Pu3O5N in C2/c by HSE06 -> computed Eg 0.65 eV
KLiZnTe2 in C2/m, (100) slab, 6.0 Å slab by HSE06 -> computed Eg 2.26 eV
CaLaTeSe in P4/mmm, 1 + 1 superlattice by HSE06 -> computed Eg 0.00 eV
Sr3Fe2RhO9 in P-3m1 by HSE06 -> computed Eg 0.76 eV
Rh2TiAl in Fm-3m by r2SCAN -> computed Eg 0.00 eV
Zr2TaNbGe2 in Immm, +1.5% biaxial strain in the (001) plane by r2SCAN -> computed Eg 0.00 eV
C6H4ClNO in P21, under biaxial strain of +1% in the (100) plane by HSE06+D3(BJ) -> computed Eg 2.17 eV
YScAlN3 in C2/m by HSE06 -> computed Eg 1.39 eV
MgGaAl in F-43m by HSE06 -> computed Eg 0.00 eV
K6Mo2O9 in Fm-3m by r2SCANh -> computed Eg 2.95 eV
ordered ZnSe0.8S0.2 in R3m by HSE06 -> computed Eg 2.51 eV [measured: ZnSe0.8S0.2 (P63mc): band gap 2.84 eV (nanostructure, UV-vis absorption edge)]
fluorite CdF2 by HSE06 -> computed Eg 5.21 eV [measured: band gap 8.0 eV (cubic fluorite)]
kaliochalcite (KH3Cu2S2O10) by B3PW91 -> computed Eg 3.72 eV
LiZn2FeS4 in Pmc21 by HSE06 -> computed Eg 0.79 eV
TiCoBi in F-43m, lattice parameters set to TiCoSb values by PBEsol -> computed Eg 0.98 eV
LaHfO in Pbcm by r2SCAN -> computed Eg 0.00 eV
Sn2STe3 in P-3m1 by HSE06 -> computed Eg 0.00 eV
YNbSi in P4/nmm by HISS -> computed Eg 0.00 eV
ordered ZnSnAs0.5P1.5 in C2 by HSE06 -> computed Eg 1.40 eV
GaBiS4 in Cmmm by HSE06 -> computed Eg 0.00 eV
NaInSeS in I212121 by HSE06 -> computed Eg 2.67 eV
SrPtGa in P-6m2 by r2SCAN -> computed Eg 0.00 eV
zinc-blende LiI by DD-r2SCANH -> computed Eg 6.76 eV [measured: LiI (NaCl structure, Fm-3m): band gap 6.1 eV]
BaTa3Zn5 in P6/mmm by r2SCAN -> computed Eg 0.00 eV